| formula | symmetry | case | theory | remark | result | observed |
|---|---|---|---|---|---|---|
| Fr2NaLiSe2 | #115 | - | DFT-HSE06 | - | calculated smallest valence-to-conduction band gap at the same k-point 2.752 eV; median of the optical transition energies 6.454 eV | - |
| BaB2C2 | #127 | - | DFT-r2SCAN | - | solar absorptance α_s (opaque) 69 %; visible transmittance T_vis at a film thickness of 10 nm 64 %; width of the hyperbolic region 0.00 eV; avg. Im ε_inter for λ from 800 to 2500 nm 9.8 | - |
| BiCuS2 | #6 | - | DFT-r2SCAN | - | 6s orbital population per Bi atom (occupied states) 1.9; occupied Bi 6s band center relative to the valence band maximum -11.00 eV; 6p orbital population per Bi atom (occupied states) 2.3; 3d orbital population per Cu atom (occupied states) 9.7; occupied Cu 3d band center relative to the valence band maximum -1.97 eV; 3p orbital population per S atom (occupied states) 4.7 | - |
| InAlSe2 | I4/mcm | at 600 K | r²SCAN+rVV10 | - | lattice heat conductivity 1.3 W/mK; κ_lat without phonon-isotope scattering 1.3 W/mK; lattice thermal conductivity κ_L for 100 nm grains 1.2 W/mK; thermal diffusivity due to phonons 0.81 mm²/s; C_V 1.62 MJ/(m³ K); specific-heat-weighted anharmonic phonon linewidth in percent of frequency 7.7 | - |
| Ba2ZrTaS6 | #166 | - | DFT-r2SCAN | - | ΔE_hull 41 meV per atom; cohesive energy 5.46 eV atom⁻¹; density 5.00 g cm⁻³; formation energy with SOC -1.913 eV atom⁻¹ | - |
| La2Pd2Ga3 | #12 | - | DFT-r2SCAN | - | bulk modulus B_0 83 GPa | - |
| Ca3BiN(100) (Pm-3m)/Ga2O3(10-11) (R-3c) | - | - | r²SCAN+rVV10 | - | separation work 2.09 J m-2; d_min (film–substrate) 1.84 Å | - |
| Sc5Co4In | P4/mmm | - | DFT-r2SCAN | metallic, and in good metals electrons carry most of the heat | ratio of bulk to shear moduli (K/G) 1.52; longitudinal wave velocity 5.51 km/s; v_t 3.26 km/s; average speed of sound 3.61 km/s; Debye temperature (Θ_D) 418 K; amorphous limit of the lattice thermal conductivity 1.0 W/mK | - |
| MoN | Pm-3m | - | mBEEF | - | mean atomic volume 11.3 Å^3/atom | MoN (P63mc): volume 10.01 Å³/atom (diffraction) |
| LiY(CN2)2 | #60 | holes | HSE06+SOC | - | peak relaxation-time-normalized power factor at 600 K 25 ×10¹⁰ W/(m K² s); peak relaxation-time-normalized power factor at 900 K 33 ×10¹⁰ W/(m K² s) | - |
| bismuth scandium oxide | #12 | - | DFT-r2SCAN | - | ⟨V_Bader⟩(Bi) 19.7 Å^3; ⟨V_Bader⟩(Sc) 8.6 Å^3; ⟨V_Bader⟩(O) 14.4 Å^3 | - |
| SrPt2CuAl | #119 | - | DFT-r2SCAN | - | calculated bandgap energy 0.00 eV | - |
| HfFePtSi2 | #119 | in the HfFeNiSi2 lattice | DFT-PBEsol | - | bulk modulus B_0 302 GPa | - |
| Ta2Mo5(10-11) slab | #166 | d_slab = 7.6 Å | EAM (force field) | - | surface energy γ 2.78 J m-2 | - |
| rock-salt baria | #225 | - | optB88-vdW | - | formation energy per atom -2.84 eV atom⁻¹ | formation enthalpy -133 kcal/mol (298 K) |
| YCuMnTe3 | #63 | - | r²SCAN+rVV10 | - | average on-site harmonic force constant for yttrium 96 N/m; average on-site harmonic force constant for copper 74 N/m; average on-site harmonic force constant for manganese 65 N/m; average on-site harmonic force constant for tellurium 89 N/m | - |
| a-Ti0.6Ga0.4O1.1N0.47/GaN heterojunction | - | - | dielectric-dependent PBE0 | a learned potential made the glass | calculated dielectric film band gap (E_g) 3.640 eV | - |
| Cu2SiS3 | #44 | - | DFT-r2SCAN | - | C44 54.2 GPa; C55 51.9 GPa; C66 24.6 GPa | - |
| germanium-silicon-antimony-tellurium glass (24 at.% Ge, 21 at.% Si, 24 at.% Sb and 31 at.% Te) | - | - | r²SCAN+rVV10 | a learned potential made the glass | density 5.099 g cm⁻³; tensile modulus 34.651 GPa; mean coordination 3.163; average bond distance 2.616 Å; formation energy per atom (E_form) 0.100 eV atom⁻¹ | - |
| K3PdSc2O6 | #12 | - | r²SCAN shifted to the HSE06 gap | - | calculated absorption onset relative to the band gap 0.08 eV; photon energy hν at the 10 per micron onset of direct absorption 2.60 eV; linear absorption coefficient (direct transitions, 589 nm) 0.00 per μm; ideal solar cell efficiency for a 0.5 μm thick absorber with direct absorption only 4.0 % | - |
| ScCoNiAl | #216 | - | DFT-r2SCAN | - | mean net atomic charge of Sc from Bader analysis 1.48 e; mean net atomic charge of Co from Bader analysis -1.25 e; mean net atomic charge of Ni from Bader analysis -1.47 e; mean net atomic charge of Al from Bader analysis 1.24 e | - |
| C10H11Cl4GaN2 | Cmc21 | - | r²SCAN+rVV10 | - | mean net atomic charge of N from Bader analysis -1.36 e; mean net atomic charge of H from Bader analysis 0.14 e; mean net atomic charge of Ga from Bader analysis 1.65 e; mean net atomic charge of C from Bader analysis 0.20 e; mean net atomic charge of Cl from Bader analysis -0.63 e | - |
| In22.4Ga12.9Sn3.9O60.8 glass | - | - | r²SCAN+rVV10 | a learned potential made the glass; this method failed its lab check; its conductivities tend to be low | Allen–Feldman thermal conductivity κ_AF at 300 K 0.798 W/mK; thermal diffusivity α at 300 K 0.319 mm²/s | - |
| Zr2VAl | P4/mmm | - | DFT-r2SCAN | - | mean net atomic charge of Zr from Bader analysis 0.78 e; mean net atomic charge of V from Bader analysis -0.50 e; mean net atomic charge of Al from Bader analysis -1.07 e | - |